Computed values

Calculations on Heusler ScCu₂In (space group Fm-3m, #225) with PET-OMAD-S (machine-learned potential) yield a lowest optical-branch frequency at the BZ center (negative for an imaginary mode) of 118.6 cm-1, a linear CTE α_avg (300 K) of 16.64 ppm/°C, a Grüneisen parameter at 300 K of 2.012, an isobaric heat capacity at 300 K of 98.12 J/(mol K) and an absolute entropy at 298.15 K of 146.60 J/(mol K).

Calculations on MgCdSe2 (space group P3m1) with PBEsol yield a lowest optical-branch frequency at the BZ center (negative for an imaginary mode) of 29.06 cm-1, a linear CTE α_avg (300 K) of 3.581 ppm/°C, a basal-plane linear expansion coefficient α⊥ at 300 K of 4.224 ppm/°C, a linear expansion coefficient α∥c at 300 K of 2.295 ppm/°C, a Grüneisen parameter at 300 K of 0.372 and an isobaric heat capacity at 300 K of 94.32 J/(mol K).

Calculations on rhombohedral ordered Sc₀.₅Al₀.₅N (space group R-3m, #166) with PBEsol yield a lowest optical-branch frequency at the BZ center (negative for an imaginary mode) of 217.3 cm-1, a linear CTE α_avg (300 K) of 7.680 ppm/°C, a basal-plane linear expansion coefficient α⊥ at 300 K of 7.506 ppm/°C, a linear expansion coefficient α∥c at 300 K of 8.026 ppm/°C, a Grüneisen parameter at 300 K of 1.769 and an isobaric heat capacity at 300 K of 36.08 J/(mol K).

Calculations on tetragonal HfTa₂C₃ (space group I4/mmm, #139) with PET-OMAD-S (machine-learned potential) yield a lowest optical-branch frequency at the BZ center (negative for an imaginary mode) of 126.7 cm-1, a linear CTE α_avg (300 K) of 5.734 ppm/°C, a Grüneisen parameter at 300 K of 1.777, an isobaric heat capacity at 300 K of 112.02 J/(mol K) and an absolute entropy at 298.15 K of 129.84 J/(mol K).

As measured, OsO2 (P42/mnm) has a linear thermal expansion coefficient of 0 10⁻⁶/K (rutile, along c, 298 K), a heat capacity of 13.646 cal/(mol K) (298 K) and a standard entropy of 51.88 J/(mol K) (tetragonal, 298 K). Calculations on rutile-type osmium dioxide (OsO2) with PET-OMAD-S (machine-learned potential) yield a lowest optical-branch frequency at the BZ center (negative for an imaginary mode) of 155.2 cm-1, a linear CTE α_avg (300 K) of 2.360 ppm/°C, a Grüneisen parameter at 300 K of 0.700, an isobaric heat capacity at 300 K of 54.24 J/(mol K) and an absolute entropy at 298.15 K of 52.68 J/(mol K).

With PET-OMAD-S (machine-learned potential), we obtain for tetragonal ordered Sc₀.₅In₀.₅N (space group I-42d, #122) a lowest optical-branch frequency at the BZ center (negative for an imaginary mode) of 128.9 cm-1, a linear CTE α_avg (300 K) of 3.215 ppm/°C, a Grüneisen parameter at 300 K of 0.608, an isobaric heat capacity at 300 K of 38.56 J/(mol K) and an absolute entropy at 298.15 K of 40.80 J/(mol K).

Experiment gives NbAs (I41md) a heat capacity of 46.08 J/(mol K) (Weyl semimetal phase, single crystal, 300 K, thermal relaxation calorimetry). Calculations on tetragonal niobium arsenide (NbAs) (space group I4₁md, #109) with PBEsol yield a lowest optical-branch frequency at the BZ center (negative for an imaginary mode) of 150.0 cm-1, a linear CTE α_avg (300 K) of 6.160 ppm/°C, a Grüneisen parameter at 300 K of 1.471, an isobaric heat capacity at 300 K of 45.94 J/(mol K) and an absolute entropy at 298.15 K of 53.64 J/(mol K).

Calculations on C15 LaPt₂ (space group Fd-3m, #227) with PBEsol yield a lowest optical-branch frequency at the BZ center (negative for an imaginary mode) of 59.01 cm-1, a linear CTE α_avg (300 K) of 10.31 ppm/°C, a Grüneisen parameter at 300 K of 2.421, an isobaric heat capacity at 300 K of 75.54 J/(mol K) and an absolute entropy at 298.15 K of 132.00 J/(mol K).

In the lab, Ni3S2 (R32) shows a heat capacity of 117.7 J/(mol K) (single crystal, 298 K) and a standard entropy of 133.9 J/(mol K) (298 K). Calculations on Ni3S2 (space group R32) with PBEsol yield a lowest optical-branch frequency at the BZ center (negative for an imaginary mode) of 193.7 cm-1, a linear CTE α_avg (300 K) of 10.17 ppm/°C, a Grüneisen parameter at 300 K of 1.560, an isobaric heat capacity at 300 K of 113.05 J/(mol K) and an absolute entropy at 298.15 K of 122.05 J/(mol K).

When HfPd2Al (Fm-3m) is measured, the linear thermal expansion coefficient is 14 10⁻⁶/K (cubic Heusler, 293 to 723 K, high-temperature powder x-ray diffraction). With PBEsol, we obtain for Heusler HfPd2Al (space group Fm-3m) a lowest optical-branch frequency at the BZ center (negative for an imaginary mode) of 81.42 cm-1, a linear CTE α_avg (300 K) of 11.78 ppm/°C, a Grüneisen parameter at 300 K of 2.442, an isobaric heat capacity at 300 K of 99.56 J/(mol K) and an absolute entropy at 298.15 K of 164.80 J/(mol K).

Experimentally, AlSb (F-43m) has a linear thermal expansion coefficient of 4.88 10⁻⁶/K (300 K) and a Grüneisen parameter of 0.6 (high-temperature value, thermal expansion). Experimentally, AlSb (sphalerite, F-43m) has a heat capacity of 45.68 J/(mol K) (273.2 K, calorimetry). Experimentally, AlSb (zincblende, F-43m) has a linear thermal expansion coefficient of 3.7 10⁻⁶/K (300 K). With PBEsol, we obtain for wurtzite aluminum antimonide (AlSb) a lowest optical-branch frequency at the BZ center (negative for an imaginary mode) of 44.28 cm-1, a linear CTE α_avg (300 K) of 3.463 ppm/°C, a basal-plane linear expansion coefficient α⊥ at 300 K of 3.300 ppm/°C, a linear expansion coefficient α∥c at 300 K of 3.788 ppm/°C, a Grüneisen parameter at 300 K of 0.432 and an isobaric heat capacity at 300 K of 45.64 J/(mol K).

With PBEsol, we obtain for rhombohedral ordered Hg₀.₅Cd₀.₅S (space group R3m, #160) a lowest optical-branch frequency at the BZ center (negative for an imaginary mode) of 31.51 cm-1, a linear CTE α_avg (300 K) of 3.694 ppm/°C, a Grüneisen parameter at 300 K of 0.438, an isobaric heat capacity at 300 K of 46.68 J/(mol K) and an absolute entropy at 298.15 K of 79.24 J/(mol K).